Calculated properties

Formula	Symmetry	System	Theory	Remark	Result	experiment
Mn3Ge	No. 194	8 GPa	LDA	-	electronic DOS in a window of about ±0.2 eV centered on the Fermi energy 1.481 states/eV per atom; DOS spin polarization near EF 50.14 %; maximum spin magnetic moment on a single atom 1.112 Bohr magnetons	Mn3Ge (hexagonal, breathing kagome, P63/mmc) at ambient pressure: ordered moment = 2.2 μB (for Mn, 10 K, polarized neutron diffraction)
Ni4BSi	No. 123	-	LDA	-	electronic DOS in a window of about ±0.2 eV centered on the Fermi energy 0.325 states/eV per atom	-
Cr3Si-type Ti3Pt	-	4.5 GPa	rVV10	-	electronic DOS in a window of about ±0.2 eV centered on the Fermi energy 1.270 states/eV per atom	-
Ag4Mg5Tl	No. 123	-	PBEsol	-	electronic DOS in a window of about ±0.2 eV centered on the Fermi energy 0.286 states/eV per atom	-
Rb2PdAgF6	No. 225	-	BLYP	doubtful: a missing or small moment may come from starting with too little spin, or none	electronic DOS in a window of about ±0.2 eV centered on the Fermi energy 0.386 states/eV per atom	-
NiRhCu8	No. 10	-	AM05	-	electronic DOS in a window of about ±0.2 eV centered on the Fermi energy 0.546 states/eV per atom	-
Ru2AgCu5	P4/mmm	-	HSE06	-	electronic DOS in a window of about ±0.2 eV centered on the Fermi energy 0.328 states/eV per atom	-
kotulskite (palladium monotelluride)	No. 194	(10-10) face, 10.8 Å thick film	WC	-	electronic DOS in a window of about ±0.2 eV centered on the Fermi energy 0.483 states/eV per atom	-
NbAuAl2	No. 123	at the lattice parameters of NbRhAl2	rev-vdW-DF2	-	electronic DOS in a window of about ±0.2 eV centered on the Fermi energy 0.368 states/eV per atom; average electron speed at the Fermi level 5.717 10⁵ m/s	-
Ba2Al (110) surface	No. 12	8.8 Å thick film	r2SCAN	-	electronic DOS in a window of about ±0.2 eV centered on the Fermi energy 1.168 states/eV per atom	-
MoCoRh5Ge	No. 47	-	PBEsol	-	electronic DOS in a window of about ±0.2 eV centered on the Fermi energy 0.716 states/eV per atom; G_Hill 128.0 GPa; aggregate Young's modulus Y (VRH) 332.4 GPa; polycrystalline Poisson's ratio ν (Hill average) 0.298; polycrystalline longitudinal elastic wave velocity vl 6.196 km/s; polycrystalline transverse sound velocity 3.325 km/s	-
Pd5Sn	No. 155	-	r2SCAN	-	electronic DOS in a window of about ±0.2 eV centered on the Fermi energy 0.583 states/eV per atom	-
Ti4InC2P	P-6m2	-	OFR2	-	electronic DOS in a window of about ±0.2 eV centered on the Fermi energy 0.497 states/eV per atom	-
MoCo3Pt2Ni2	P-4m2	at 4 GPa	PBEsol	-	electronic DOS in a window of about ±0.2 eV centered on the Fermi energy 1.092 states/eV per atom; DOS spin polarization near EF -66.84 %; maximum spin magnetic moment on a single atom 1.833 Bohr magnetons	-
Ta2W3C2N3	No. 38	ε_biax = -3% in the (010) plane	r2SCAN	-	electronic DOS in a window of about ±0.2 eV centered on the Fermi energy 0.181 states/eV per atom; energy relative to the unstrained structure 57.06 meV atom⁻¹; mean biaxial stress (tension positive) -29.52 GPa	-
NbPd2	No. 63	at the lattice parameters of NbNi2	LDA	-	electronic DOS in a window of about ±0.2 eV centered on the Fermi energy 0.699 states/eV per atom	-
AgLaYAl	No. 216	at the lattice parameters of MgLaYAl	HISS	-	electronic DOS in a window of about ±0.2 eV centered on the Fermi energy 0.594 states/eV per atom; average electron speed at the Fermi level 3.310 10⁵ m/s	-
1T-titanium disulfide	-	-	rev-vdW-DF2	-	electronic DOS in a window of about ±0.2 eV centered on the Fermi energy 0.180 states/eV per atom; average electron speed at the Fermi level 2.914 10⁵ m/s; G_Hill 31.40 GPa; aggregate Young's modulus Y (VRH) 75.30 GPa; E − E(C2/m) -196.9 meV atom⁻¹; polycrystalline Poisson's ratio ν (Hill average) 0.199	-
NbRhAu	I4mm	-	N12	-	electronic DOS in a window of about ±0.2 eV centered on the Fermi energy 0.651 states/eV per atom; average electron speed at the Fermi level 3.421 10⁵ m/s	-
U3Si2C2	I4/mmm	-	mBEEF	-	electronic DOS in a window of about ±0.2 eV centered on the Fermi energy 1.102 states/eV per atom; DOS spin polarization near EF 66.80 %; maximum spin magnetic moment on a single atom 2.051 Bohr magnetons	-
Ba2Ni2In	No. 166	-	HSEsol	-	electronic DOS in a window of about ±0.2 eV centered on the Fermi energy 0.769 states/eV per atom	-
Mg2Si	P4/nmm	(100) surface, 8.3 Å film	sX-LDA	-	electronic DOS in a window of about ±0.2 eV centered on the Fermi energy 0.181 states/eV per atom	-
ZrAuHg4	No. 191	-	OFR2	-	electronic DOS in a window of about ±0.2 eV centered on the Fermi energy 0.488 states/eV per atom	-
Ca6Al2C	No. 12	at the lattice parameters of Ca6Al2O	PBEsol	-	electronic DOS in a window of about ±0.2 eV centered on the Fermi energy 1.103 states/eV per atom	-
Ta4AuC2As	No. 187	-	LDA	-	electronic DOS in a window of about ±0.2 eV centered on the Fermi energy 0.363 states/eV per atom	-
Ga3AlN3As	No. 156	shear strain of +1.2% between the [1-100] and [11-20] directions	PBEsol	-	electronic DOS in a window of about ±0.2 eV centered on the Fermi energy 0.134 states/eV per atom; energy relative to the unstrained structure 0.520 meV atom⁻¹; shear stress σs 1.016 GPa	-
SnTe	I4/mmm	-	r2SCAN+rVV10	-	electronic DOS in a window of about ±0.2 eV centered on the Fermi energy 0.203 states/eV per atom; average electron speed at the Fermi level 6.140 10⁵ m/s	-
Pt2PdSe6	No. 162	shear strain of +0.75% between the [11-20] and [1-100] directions	BEEF-vdW	-	electronic DOS in a window of about ±0.2 eV centered on the Fermi energy 0.275 states/eV per atom; energy relative to the unstrained structure 0.171 meV atom⁻¹; shear stress σs 0.331 GPa	-
Mo3Al4	No. 139	-	r2SCAN	-	electronic DOS in a window of about ±0.2 eV centered on the Fermi energy 0.620 states/eV per atom	-
Ba2Si3Ge	No. 44	-	PBEsol	-	electronic DOS in a window of about ±0.2 eV centered on the Fermi energy 0.540 states/eV per atom	-
Mg4PdAg2	No. 166	-	r2SCAN+SOC	-	electronic DOS in a window of about ±0.2 eV centered on the Fermi energy 0.354 states/eV per atom	-
dicobalt nitride	No. 58	biaxially strained by +2.4% in the (001) plane, cell otherwise fixed	r2SCAN	-	electronic DOS in a window of about ±0.2 eV centered on the Fermi energy 0.839 states/eV per atom; energy relative to the unstrained structure 18.48 meV atom⁻¹; mean biaxial stress (tension positive) 12.92 GPa	-